With DFT (r2SCAN), we obtain for La4Y5 in I4/mmm, no. 139 a distance between nearest lanthanum atoms of 3.67 Å and a first-neighbor distance r(La–Y) of 3.67 Å.

Calculations on PaTi4S8 in R-3m, no. 166 with hybrid DFT (HSE06) yield a largest magnitude of the magnetisation integrated over one Ti-centred atomic sphere of 0.90 μB.

With DFT (r2SCAN), we obtain for La5Au2Zn in I4/mcm, no. 140 a total ms (with SOC) of 0.80 μB per formula unit.

Calculations on the Ti(Ga) defect in monoclinic gallium oxide with DFT (r2SCAN) yield a (+/0) level relative to the valence band maximum of 2.99 eV.

With DFT (r2SCAN), we obtain for ErCuW2O8 in P-1, no. 2 a G-modulus of 52.7 GPa, an elastic modulus of 135 GPa, a Poisson's coefficient ν of 0.28, a theoretical density of 7.94 g/cm3, a bulk modulus of 89.9 GPa and a universal anisotropy index A^U of 1.3.

With DFT (r2SCAN), we obtain for Mn3Au5 in C2/m, no. 12 a density of electronic states at εF of 0.34 per eV per atom.

With DFT (r2SCAN), we obtain for rhombohedral BiAlO3 in R3c, no. 161 an optical dielectric constant of 5.43, an ionic permittivity of 42.2, an index of refraction of 2.33, an optical anisotropy Δn of 0.062, a R (below Eg) of 0.160 and an electronic polarisability of 7.92 Å³ per formula unit.

With DFT (r2SCAN), we obtain for TiNi9Ga2 in P4/mmm, no. 123 a total magnetic moment per atom of 0.14 Bohr magnetons per atom.

Calculations on rutile-type manganese(II) fluoride with PBE0 yield an elastic stiffness constant C33 of 167 GPa, an elastic stiffness constant C44 of 29.7 GPa and an elastic stiffness constant C66 of 70.1 GPa. Measurements on it find a C33 of 165.3 GPa (295 K, average of earlier room-temperature measurements), a C44 of 32.01 GPa (single crystal, 200 K, ultrasonic velocity) and a C66 of 74.42 GPa (single crystal, 200 K, ultrasonic velocity).

Calculations on electrons in the conduction band of silver tetrafluoroborate in Pnma, no. 62 with HSE06 + SOC yield a peak relaxation-time-normalized power factor at 900 K of 17 ×10¹⁰ W/(m K² s).

With hybrid DFT (HSE06), we obtain for Ga8BiAs7 in F-43m, no. 216 a calculated fundamental gap including spin–orbit effects of 0.25 eV.

Calculations on Cu6GeTaS8 in P63mc with DFT (r2SCAN) yield a calculated electronic band gap of 0.00 eV.

With HSE06 + SOC, we obtain for Ta3AlC2 in P63/mmc, no. 194 a Seebeck coefficient Sa of the undoped material at 300 K of -31 μV/K, a Seebeck coefficient Sa of the undoped material at 600 K of -28 μV/K and a Seebeck coefficient Sa of the undoped material at 900 K of -25 μV/K.

With DFT (r2SCAN), we obtain for Ag2ZrF6 in P21/c, no. 14 a G-modulus of 5.1 GPa, an elastic modulus of 14.0 GPa, a Poisson's coefficient ν of 0.37, a theoretical density of 4.59 g/cm3, a bulk modulus of 15.6 GPa and a universal anisotropy index A^U of 0.97.

With r2SCAN with HSE06 band edges, we obtain for the Zr(Y) defect in scheelite-type yttrium orthovanadate in I41/a, no. 88 (defect formation energy minimized over growth conditions) (remark: further charges may be stable) a formation energy E_f of the defect with charge +1 for a Fermi level at the top of the valence band of -2.62 eV and a formation energy E_f of the defect with charge 0 for a Fermi level at the top of the valence band of 0.75 eV.

Calculations on PbMgF6 in R-3, no. 148 with DFT (r2SCAN) yield an energy above the convex hull of 0.0 meV per atom, a cohesive energy of the solid of 3.98 eV atom⁻¹, a theoretical density of 5.22 g/cm3 and a spin-orbit-corrected formation energy per atom of -2.721 eV atom⁻¹.